## NiPaSn2S5 in Cmc21
r2SCAN+rVV10 results
distance to the convex hull: 78 meV per atom
cohesive energy Ec: 4.71 eV per atom
density: 5.39 g/cc
SOC-corrected formation energy: -0.924 eV per atom

## PtNO2F6 in Cmmm, uniaxially strained by +1.6% along [010]
rev-vdW-DF2 results
net magnetic moment μ: 0.10 Bohr magnetons per atom

## CoMoCu in P4/nmm
PET-OMat-S (machine-learned potential) results
average volume per atom: 12.9 A^3/atom

## ilmenite TiSnO3
GW (G0W0@r2SCAN) results
computed band gap: 2.51 eV
measured: band gap = 1.82 eV (powder, diffuse reflectance)